Calculated properties

BaSr3Ag (Amm2) was studied in r2SCAN, where its density ρ equals 3.41 g cm⁻³, its cohesive energy per atom equals 2.13 eV per atom and its DOS at E_F equals 0.76 per eV per atom. AgGaI4 (I-4) was studied in r2SCAN, where its density ρ equals 4.60 g cm⁻³, its E_hull (compound itself excluded from the hull) equals -33 meV atom⁻¹ and its cohesive energy per atom equals 2.31 eV per atom. W4Ta2GeB (Pmmm, #47) was studied in r2SCAN, where its density ρ equals 16.36 g cm⁻³, its E_hull (compound itself excluded from the hull) equals 485 meV atom⁻¹, its cohesive energy per atom equals 7.06 eV per atom and its DOS at E_F equals 0.27 per eV per atom. PaLuBa2O6 (Fm-3m, #225) was studied in HSE06, where its computed E_gap equals 5.40 eV. Ga3P2Sb (I-4m2, #119) was studied in PBEsol, where its Hill shear modulus equals 42.60 GPa, its isotropic Young's modulus in the Voigt–Reuss–Hill (VRH) scheme equals 106.4 GPa, its C11 equals 137.4 GPa, its C12 equals 24.63 GPa and its C13 equals 50.19 GPa. HgCuSeI (Pna21, #33) was studied in r2SCAN+rVV10, where its density ρ equals 7.07 g cm⁻³, its E_hull (compound itself excluded from the hull) equals 14 meV atom⁻¹ and its cohesive energy per atom equals 2.50 eV per atom. Within r2SCAN+rVV10, PtSrBr6 (R-3m, #166) is found to have a density ρ of 4.88 g cm⁻³, an E_hull (compound itself excluded from the hull) of 68 meV atom⁻¹ and a cohesive energy per atom of 3.18 eV per atom. BeCdTe2 (I-42d, #122) was studied in r2SCAN, where its average volume per atom equals 28.2 Å³/atom. the (001) aluminum nitride surface (Fm-3m, #225) (14.2 Å thin film) was studied in LDA (remark: doubtful: it includes the strain energy of another functional's geometry), where its specific surface energy equals 1.71 J/m^2. CrB-type niobium monoboride (Cmcm, #63) (under uniaxial strain of -1% in the [010] direction) was studied in SevenNet-0 (machine-learned potential), where its strain energy E_s equals 0.919 meV atom⁻¹ and its uniaxial tensile stress (negative in compression) equals -2.523 GPa. Within Boltzmann equation in PET-MAD (on a structure that the potential relaxed and DFT didn't), SrRh2O4 (P2/m) (temperature: 300) is found to have a phonon MFP at 50% of cumulative κ_L at 300 K from the Boltzmann transport equation with an MLIP of 22.0 nm. AuScO2 (R-3m) was studied in GW (G0W0@r2SCAN), where its computed E_gap equals 3.36 eV. Within r2SCAN, GeO2, doped with 10^15 cm⁻³ Ga, grown at 1300 °C with anion share 1 and 10^0 bar of hydrogen, annealed at 1000 °C (remark: hydrogen from H2 or its compound with the anion, whichever gives it the lower chemical potential; an upper limit) is found to have a log10 of the compensating charge density in e/cm³ of 12. ZrPt2F8 (I422, #97) was studied in r2SCAN, where its density ρ equals 7.02 g cm⁻³, its E_hull (compound itself excluded from the hull) equals 161 meV atom⁻¹ and its cohesive energy per atom equals 4.52 eV per atom. VMo3N4 (P-6m2) was studied in PBEsol (remark: without LO-TO splitting), where its highest optical phonon frequency at Γ equals 596 cm⁻¹. ZnHgS2 (P63mc, #186) was studied in LDA (remark: doubtful: it includes the strain energy of another functional's geometry), where its E_form equals -0.55 eV per atom. Within PBEsol with the coupling to phonons, Rh2H3 (P-4m2, #115) is found to have a Sommerfeld constant γ of 16.56 mJ/(mol K²). Within PBEsol, InYN2 (R-3m, #166) (remark: doubtful) is found to have an average high-frequency dielectric constant of 9.914, a directionally averaged lattice thermal conductivity κ_L at 300 K of 7.367 W/m·K, a lattice thermal conductivity κ_⊥ (normal to c) at 300 K of 8.308 W/m·K, a κ_L along the c axis at 300 K of 5.485 W/m·K, an orientation-averaged phonon thermal conductivity at 300 K for isotopically pure material of 7.371 W/m·K and a n_avg (long-wavelength limit, mean over directions) of 3.149. Within r2SCAN+D4, HF2Cl (Cmc21, #36) is found to have a total magnetic moment per atom of 0.00 μ_B/atom. Within PBEsol, SnGeSi4 (I-4m2) (+3% biaxial strain in the (001) plane) is found to have an average volume per atom of 23.3 Å³/atom. In experiments on ZnO (P63mc), the highest zone-centre phonon is 552 cm⁻¹ (the silent B1 mode, at 10 K, by inelastic neutron scattering, on a single crystal). Within PBE, zinc oxide (F-43m, #216) (biaxial ε_∥ = -1.2%, (001) plane) (remark: without LO-TO splitting) is found to have a highest optical phonon frequency at Γ of 379 cm⁻¹. Experiment gives unstrained TiO2 (anatase, I41/amd) a hole mass of 0.8 m_e (298 K). Within PBE, titanium dioxide (P3121, #152) (under uniaxial strain of +0.5% in the [0001] direction) (remark: doubtful) is found to have a harmonic mean of the directional hole effective masses of 1.698 m₀. Within r2SCAN, YNi2Si2 (I4/mmm) is found to have a density ρ of 5.89 g cm⁻³, an E_hull (compound itself excluded from the hull) of -60 meV atom⁻¹, a cohesive energy per atom of 5.43 eV per atom and a DOS at E_F of 0.58 per eV per atom. Within HSE06, TaBiOF6 (P21, #4) is found to have a computed E_gap of 5.94 eV.